DFT results

We ran r2SCAN meta-GGA on Ca3Cu2Ir (Pnma, orthorhombic) and found that its ρλ along the worst axis is 43.6 ×10⁻¹⁶ Ω m².
We ran HSE06 hybrid DFT on O2SY2 (Immm, orthorhombic) and found that its calculated energy gap is 4.15 eV. Experiment gives O2SY2 (P-3m1) a band gap of 4.6 eV.
We ran r2SCAN meta-GGA on CoFeSiV (F-43m, cubic) and found that its density of states at the Fermi energy is 0.29 per eV per atom.
When orthorhombic Ge2Sr is calculated with the study of doping limits (r2SCAN, against HSE06's band edges), the n-type Fermi-level limit below EC is -0.606 eV.
When Ir3Ti5 (P4/mmm, tetragonal) (start: PBEsol) is calculated with G₀W₀@PBEsol, the inelastic lifetime τ of 2 eV electrons from PBEsol-based G0W0 is 3.8 fs, the PBEsol+G₀W₀ inelastic mean free path (IMFP) of 2 eV electrons is 1.1 nm, the G0W0/PBEsol hot-hole lifetime at 2 eV is 6.8 fs, the hole λ_inel (2 eV, G₀W₀ on PBEsol) is 2.7 nm and the PBEsol+G₀W₀ inelastic mean free path (IMFP) of 5 eV electrons is 0.7 nm.
When O on Sb's site in Ba5Sb4 (Cmce) (site 8d at 0.2 0 0) is calculated with HSE06 hybrid DFT, the (+/0) CTL above the VBM is 0.40 eV, the (+/0) CTL below the CBM is 0.33 eV, the (0/-) CTL above the VBM is 0.44 eV and the (0/-) CTL below the CBM is 0.29 eV.
We ran r2SCAN meta-GGA on GdIr2La2Mg3Pd (Amm2, orthorhombic) and found that its shortest Mg–Pd distance is 2.71 Å, its shortest Mg–Ir distance is 2.85 Å, its shortest Gd–Ir distance is 3.02 Å and its shortest La–Ir distance is 3.04 Å.
When a 2D sheet of 3R-S2W (layer number N = 1) is calculated with PET-MAD-S 1.6+D3(BJ) (machine-learned potential), the cleavage energy Ecl is 0.51 J/m2.
When KO2Tm (R-3m, rhombohedral) is calculated with HSE06 hybrid DFT, the ρ_calc is 6.47 g cm⁻³ and the energy relative to the most stable decomposition products is -152 meV/atom.
We ran r2SCAN meta-GGA on In8O8Pt (Fm-3m, cubic) and found that its highest polar LO phonon frequency is 570 1/cm.
When Na2GaF5 (Cmcm) is calculated with r2SCAN meta-GGA, the average atomic basin volume of sodium from Bader analysis is 8.7 Å3, the average atomic basin volume of gallium from Bader analysis is 6.5 Å3 and the average atomic basin volume of fluorine from Bader analysis is 16.5 Å3.
We ran r2SCAN+rVV10 on KSrInAs2 (C2/m) and found that its ΔE(VB1–VB2) is 0.05 eV.
When Pd2ZnZr (Fm-3m, cubic) is calculated with r2SCAN meta-GGA, the B0 is 156 GPa.
We ran HSE06+SOC on electrons in CsH2PO4 (P21) and found that its S (900 K, doping 1e+18 cm⁻³) is -540 μV/K, its S (900 K, doping 1e+19 cm⁻³) is -343 μV/K and its S (900 K, doping 1e+20 cm⁻³) is -160 μV/K.
We ran r2SCAN meta-GGA on Sr4TiRuO8 (Cmmm) and found that its maximum local spin magnetic moment μ_spin within a sphere is 1.09 Bohr magnetons.
When AlLaLi2O4 (I-42m, tetragonal) ((110)-plane biaxial strain: +1.6%) is calculated with DFT (PBEsol), the atomic volume is 11.3 Å3/atom.
When Li4TbHo3Te8 (R-3m) is calculated with r2SCAN+rVV10, the ab-plane effective electron mass is 0.37 m_0 and the conduction-band effective mass along c is 0.50 m_0.
We ran r2SCANh on CaW2O6 (Cmcm) (no spin) and found that its ρ_calc is 7.06 g cm⁻³.
We ran r2SCAN+U+rVV10 on CdCl2-type Cl2Co and found that its energy above the convex hull is 0.0 meV/atom and its ρ_calc is 3.44 g cm⁻³. In experiments on it, the density is 3.36 g/cm³ (hexagonal, 298 K).
When TaSe2 (P-6m2) is calculated with DFT-LDA, the density of states within about 0.4 eV of the Fermi energy is 0.683 states/eV per atom.
We ran r2SCAN meta-GGA on BBi2O5 (Cmc2_1, orthorhombic) and found that its unsigned quadrupole coupling constant (QCC) of B is 3.09 MHz and its highest pure quadrupole resonance frequency of boron is 1.55 MHz.
When PbS2Sn (Amm2, orthorhombic) ((001)-plane biaxial strain: -1%) is calculated with r2SCAN meta-GGA (remark: doubtful: the k-points may have missed a band edge, or a crossing of bands), the calculated smallest valence-to-conduction band gap at the same k-point is 1.305 eV.
We ran r2SCAN meta-GGA on Co3Ru (P-6m2, hexagonal) (remark: metallic, and in good metals electrons carry most of the heat) and found that its electronic thermal conductivity at 300 K from the Wiedemann–Franz law (PBEsol) is 46 W/m-K, its ratio of bulk to shear moduli (K/G) is 2.15, its speed of sound (longitudinal) is 6.26 km/s, its shear sound velocity is 3.36 km/s, its Debye velocity is 3.75 km/s, its Debye temperature (ΘD) is 494 K and its κph,min is 1.4 W/m-K.
When ordered Ga0.8Al0.2Sb (R3m, rhombohedral) is calculated with HSE06+SOC, the thermoelectric power of the undoped crystal at 600 K with density-of-states scattering is -618 μV/K and the thermoelectric power of the undoped crystal at 900 K with density-of-states scattering is -394 μV/K.